First-principles data

1. cubic BaMoO3: PBEsol+DMFT electronic heat capacity coefficient 8.530 mJ/(mol K²)
2. TaNbSi3C5 (#156): PBEsol+DMFT electronic heat capacity coefficient 10.40 mJ/(mol K²)
3. TiGa2Al (#119), cell parameters taken from ZrGa2Al: PBEsol+DMFT electronic heat capacity coefficient 4.168 mJ/(mol K²)
4. iron distannide (FeSn2) (#69): PBEsol+DMFT electronic heat capacity coefficient 47.58 mJ/(mol K²)
5. TaV2N (#12), (001)-oriented surface, slab thickness = 11.3 Å: PBEsol+DMFT electronic heat capacity coefficient 24.460 mJ/(mol K²)
6. Ti3CrCN (Amm2), on the lattice of Ti3MoCN: PBEsol+DMFT electronic heat capacity coefficient 17.496 mJ/(mol K²)
7. Co3Ni (P-6m2), +1% biaxial strain in the (0001) plane, other dimensions held: PBEsol+DMFT electronic heat capacity coefficient 58.80 mJ/(mol K²)
8. VSn4 (#121), +2% strain applied along the [100] axis: PBEsol+DMFT electronic heat capacity coefficient 15.195 mJ/(mol K²)
9. Hf3PdO (#63): PBEsol+DMFT electronic heat capacity coefficient 6.730 mJ/(mol K²)
10. NiAu2 (I4/mmm): PBEsol+DMFT electronic heat capacity coefficient 7.869 mJ/(mol K²)
11. Ca2CuF8 (C2/m), +3% biaxial strain in the (010) plane: PBEsol+DMFT electronic heat capacity coefficient 46.51 mJ/(mol K²)
12. Ti2AlN (P63/mmc): PBEsol+DMFT electronic heat capacity coefficient 5.600 mJ/(mol K²) [observed: Sommerfeld coefficient = 5.92 mJ/(mol K²) (MAX phase, low-temperature heat capacity)]
13. Fe2ZnAl (I-4m2): PBEsol+DMFT electronic heat capacity coefficient 100.08 mJ/(mol K²)
14. K2MgCoH6 (#164), at 2.5 gigapascals: PBEsol+DMFT electronic heat capacity coefficient 9.37 mJ/(mol K²)
15. delafossite PdCoO2 (#166): PBEsol+DMFT electronic heat capacity coefficient 1.436 mJ/(mol K²) [observed: Sommerfeld coefficient = 1.28 mJ/(mol K²)]
16. NbW (#65), at 10 gigapascals: PBEsol+DMFT electronic heat capacity coefficient 2.652 mJ/(mol K²)
17. ZrNiAl-type GdPdAl, (10-10)-oriented surface, slab thickness = 6.2 Å: PBEsol+DMFT electronic heat capacity coefficient 4.884 mJ/(mol K²)
18. nickel ditelluride (NiTe2) (#58): PBEsol+DMFT electronic heat capacity coefficient 4.317 mJ/(mol K²) [observed: NiTe2 (P-3m1): Sommerfeld coefficient = 5.7 mJ/(mol K²) (at low temperatures, from the heat capacity, on a single crystal)]
19. Ti6In2N (#123): PBEsol+DMFT electronic heat capacity coefficient 38.385 mJ/(mol K²)
20. Y2Co3Al (R-3m): PBEsol+DMFT electronic heat capacity coefficient 16.530 mJ/(mol K²)
21. niobium(II) oxide (NbO) (#221), [111] axis strained by +1%, remaining dimensions unchanged: PBEsol+DMFT electronic heat capacity coefficient 2.618 mJ/(mol K²) [observed: unstrained NbO (ordered defect NaCl, Pm-3m): Sommerfeld coefficient = 2.48 mJ/(mol K²)]
22. Hf3Pd2In3 (#189): PBEsol+DMFT electronic heat capacity coefficient 13.328 mJ/(mol K²)
23. Ti2CoPd2Si4 (#164), [11-20] axis strained by +1.6%, remaining dimensions unchanged: PBEsol+DMFT electronic heat capacity coefficient 19.539 mJ/(mol K²)
24. Ti3RuCoCu (I4/mmm), +1.5% biaxial strain in the (001) plane: PBEsol+DMFT electronic heat capacity coefficient 22.998 mJ/(mol K²)
25. vanadium tetraphosphide (VP4) (#15), (100) in-plane biaxial strain of -2.4%: PBEsol+DMFT electronic heat capacity coefficient 7.425 mJ/(mol K²)
26. WVS3Se (#156): PBEsol+DMFT electronic heat capacity coefficient 12.498 mJ/(mol K²)
27. Ta5Mo2 (#139): PBEsol+DMFT electronic heat capacity coefficient 16.842 mJ/(mol K²)
28. MoAl4 (#87): PBEsol+DMFT electronic heat capacity coefficient 8.010 mJ/(mol K²)
29. MoPt4 (#139): PBEsol+DMFT electronic heat capacity coefficient 10.510 mJ/(mol K²)
30. YNiGe2 (#63): PBEsol+DMFT electronic heat capacity coefficient 4.396 mJ/(mol K²)
31. Ti2FeN (#194): PBEsol+DMFT electronic heat capacity coefficient 7.152 mJ/(mol K²)
32. CaFePdSi2 (#119): PBEsol+DMFT electronic heat capacity coefficient 7.540 mJ/(mol K²)